YbNiB4 [Pbam]
functional: r²SCAN
average volume per atom: 9 Å^3/atom
measured: volume = 9.40 Å³/atom (295 K, diffraction)

CsPaP2 [No. 166]
functional: r2SCAN+rVV10
mass density: 5.78 g cm⁻³
energy relative to the most stable decomposition products: -7 meV/atom
E_coh: 4.68 eV atom⁻¹

Cu3N [No. 221], zinc-on-copper substitution
functional: HSE06
trap level Et − Ev (+/0): 0.85 eV
trap depth Ec − Et (+/0): 0.02 eV

BaMg2O3 [Immm]
functional: r²SCAN
magnetization M: 0.0 μB per atom

Na4CuPd3O8 [No. 12]
functional: r2SCAN+U
formation energy relative to the convex hull: 24 meV/atom
mass density: 5.44 g cm⁻³

alpha-Bi2Mo3O12
functional: r²SCAN
formation energy relative to the convex hull: 0.0 meV/atom
E_coh: 5.18 eV atom⁻¹
mass density: 6.21 g cm⁻³
SOC-corrected formation energy: -1.848 eV atom⁻¹
measured: density = 6.197 g/cm³ (α, X-ray density)

PdS2 on HfSSe
functional: r2SCAN+rVV10 with HSE06 band edges
remark: this method failed a lab check: barrier for holes
valence-band offset (HfSSe minus PdS2): 0.032 eV

alpha-SnS [No. 62], free carriers (electrons)
functional: HSE06 + spin-orbit coupling
highest power factor normalised by the relaxation time at 300 K with a Seebeck coefficient of magnitude no less than 100 microvolts per K: 4.4 ×10¹⁰ W/(m K² s)
highest power factor normalised by the relaxation time at 600 K with a Seebeck coefficient of magnitude no less than 100 microvolts per K: 34 ×10¹⁰ W/(m K² s)

Sc3Os2Al [No. 123]
functional: r²SCAN
ħω_p (intraband, unscreened): 4.83 eV
minimum unscreened ħω_p over polarizations: 3.39 eV
first (lowest) plasmon energy: 13.82 eV
solar energy absorption of an opaque layer: 47 %
daylight transmittance of a 10 nm film: 25 %
spectral width of the hyperbolic regime: 0.00 eV

Na2AgMnBr6 [No. 1]
functional: HSE06
theoretical bandgap Eg for a single spin orientation: 4.49 eV

NaNd(SO4)2 [No. 2]
functional: r²SCAN
average phonon frequency of the Na atoms: 144 1/cm
average phonon frequency of the Nd atoms: 140 1/cm
average phonon frequency of the S atoms: 690 1/cm
average phonon frequency of the O atoms: 510 1/cm

ordered BaSe0.75S0.25 [No. 65]
functional: r2SCAN+rVV10
bulk elastic modulus: 42 GPa

Eu2IrGa3 [P63/mmc]
functional: r²SCAN
single-crystal elastic constant C11: 122 GPa
single-crystal elastic constant C12: 40.5 GPa
single-crystal elastic constant C13: 56.0 GPa
single-crystal elastic constant C33: 181 GPa
single-crystal elastic constant C44: 62.2 GPa

CuGaF5 [No. 71]
functional: r2SCAN+U
average volume per atom: 12 Å^3/atom

Na2FeTcF8 [No. 65]
functional: r2SCAN+U
magnetization M: 0.1 μB per atom

MgBe2P2 [No. 164]
functional: r²SCAN
average phonon frequency of the Mg atoms: 208 1/cm
average phonon frequency of the Be atoms: 437 1/cm
average phonon frequency of the P atoms: 287 1/cm

BaCd [No. 221], (110) slab, film thickness 8.8 Å
functional: HSE06
theoretical bandgap: 0.0 eV

Fd-3m Si(110) on I-42d ZnSiAs2(110)
functional: r2SCAN+rVV10 with dielectric-dependent hybrid r2SCAN band edges
remark: not checked against measurements
valence-band offset (Si minus ZnSiAs2): 0.10 eV
conduction-band offset (Si minus ZnSiAs2): -0.56 eV

Sr2Cu [I4/mcm], (100) surface, 11.4 Å film
functional: HSE06
average DOS within approximately ±0.2 eV of the Fermi level: 0.688 states/eV per atom

MgSc2S4 [No. 62]
functional: r2SCAN shifted to the HSE06 gap
long-wavelength refractive index: 2.43
high-frequency dielectric constant ε∞: 5.92
refractive index at a wavelength of 589 nm: 2.60
Δn (long-wavelength limit): 0.028
birefringence value (Δn) at λ = 589 nm: 0.047
Abbe no.: 10

anti-Ruddlesden–Popper Ca4As2O [No. 139], p-type transport
functional: HSE06 + spin-orbit coupling
thermopower S with 1e+18 carriers/cm³ at 900 K: 647 uV/K
thermopower S with 1e+19 carriers/cm³ at 900 K: 449 uV/K
thermopower S with 1e+20 carriers/cm³ at 900 K: 259 uV/K
thermopower S with 1e+21 carriers/cm³ at 900 K: 114 uV/K

Co2AsO6 [No. 162]
functional: r²SCAN
mass density: 6.232 g cm⁻³
nearest-neighbor distance averaged over all atoms: 1.863 Å
length of lattice vector a: 4.670 Å
unit-cell parameter c: 4.074 Å
mean As-site bond distance (CN = 6): 1.863 Å

PtPdZn [No. 107]
functional: r2SCAN-L
theoretical bandgap: 0.0 eV

Y6Bi3TeSe2 [No. 12]
functional: HSE06
average DOS within approximately ±0.4 eV of the Fermi level: 0.371 states/eV per atom

MgPd3O6 [No. 65]
functional: r²SCAN
modulus of rigidity: 68.8 GPa
modulus of elasticity in tension: 185 GPa
Poisson ratio: 0.34
mass density: 6.66 g cm⁻³
K: 194 GPa
universal anisotropy index (5G_V/GR + KV/KR − 6): 1.8

Ca6ZrSe8 [No. 225], (210) slab, Se-terminated, with Ca2ZrSe2 beneath, from the bulk band edges
functional: HSE06
surface ionization energy: 5.8 eV

Au2Al [Cmc21], (010) surface, 13.3 Å film
functional: HSE06
theoretical bandgap: 0.0 eV
measured: bulk Au2Al (phase not stated): band gap = 0 eV (metallic, no gap)

BaCa2(AsO4)2 [No. 148]
functional: r²SCAN
average partial charge on barium by Bader partitioning: 1.64 e
average partial charge on calcium by Bader partitioning: 1.65 e
average partial charge on arsenic by Bader partitioning: 2.78 e
average partial charge on oxygen by Bader partitioning: -1.31 e

TlHgBrF2 [No. 11]
functional: r2SCAN+rVV10
ΔEf: -1.4 eV atom⁻¹

LaMgMnSnO6 [No. 7]
functional: r2SCAN+U
magnetization M: 0.0 μB per atom

HfS2/MoSTe vdW heterojunction
functional: r2SCAN+rVV10
remark: unreliable, as it has next to no gap
E_bind: 16.37 meV Å⁻²
d_int: 3.62 Å
interfacial dipole step ΔV: 0.518 eV

TiIrAl [No. 194]
functional: r²SCAN
plasma energy: 5.02 eV
rms band velocity at the Fermi level: 5.58 ×10⁵ m/s
bulk resistivity × electron mean free path: 11.7 ×10⁻¹⁶ Ω m²
minimum plasma frequency: 4.79 eV
maximum Drude plasma frequency: 5.45 eV
ρ0λ along the best axis: 9.71 ×10⁻¹⁶ Ω m²